DFT results

Formula	Symmetry	Case	Theory	Calculated band gap [eV]	expt.
V2TeSe3	#6	-	r2SCAN+rVV10	0.00	-
K3InBi2	#72	-	HSE06	0.74	-
Ga2Se2S	#109	-	HSE06	2.89	-
WTi2C3	#38	-	HSE12s	0.00	-
γ-In2Se3	-	-	GW (G₀W₀@HSE06)	2.42	band gap = 1.81 eV (γ)
In2Al2AsSb3	#25	in the In2Ga2AsSb3 lattice	evGW0@r2SCAN	1.13	-
Ba5CuAs3	#193	-	r2SCAN+rVV10	0.60	-
Na2MgHf2S6	#12	-	HSE06	2.66	-
Sc2Mg3Zr3	#38	-	r²SCAN	0.00	-
Nb2B3	#63	-	r²SCAN	0.00	-
HgZn5Se2Te4	#156	-	PBEsol0	1.34	-
Ca2PbBr6	#12	-	rVV10	3.19	-
Rb2CdU2Te6	C2/m	-	HSE06	1.86	-
GdTi2O5	#55	-	r2SCAN+U	0.81	-
CdN6	#14	-	r2SCAN+D3(BJ)	3.27	-
HgCd3Se4	#31	-	GW (G₀W₀@r2SCAN)	1.25	-
Pd7Sc2Nb12Mo8Se8S32	#160	NM calculation	r²SCAN	0.00	-
Co3CuSe4S4	#12	-	HSE06	0.00	-
Fr4AgBr3	#65	-	MS0	2.26	-
Ti5Ge	#65	-	GGA-PBEsol	0.00	-
MgPoO3	#62	-	HSE06	4.22	-
YScIr2Ga4	#38	-	r²SCAN	0.00	-
Bi15Sc16RhO48	R3	-	r²SCAN	2.24	-
Hg4Cd2SeTe5	#8	-	M06-SX	0.42	-
FeAuAs4	P2/m	-	optB88-vdW	0.00	-
LaPd2Ge2	#129	-	r²SCAN	0.00	LaPd2Ge2 (I4/mmm): band gap = 0 eV (a metal, no gap)
MnPt7	#65	(001) in-plane biaxial strain of +0.75%	r²SCAN	0.00	-
SiN2	#205	-	GW (G₀W₀@r2SCAN)	7.26	-
TlCu3Se2	#12	biaxially strained by +3% in the (001) plane, cell otherwise fixed	r2SCAN50	3.42	-
α-NiMoO4	-	(100) in-plane biaxial strain of +1.6%	HSE06	4.20	unstrained NiMoO4 (monoclinic alpha-NiMoO4, C2/m): band gap = 2.35 eV (powder, UV-Vis absorption)
ZrCo5	#216	uniaxial strain ε = -2.4% along [111]	LDA	0.00	-
ZnO	-	biaxially strained by -2.25% in the (10-10) plane, cell otherwise fixed	r2SCAN+D4	1.31	unstrained ZnO (wurtzite, P63mc): band gap = 3.37 eV (bulk)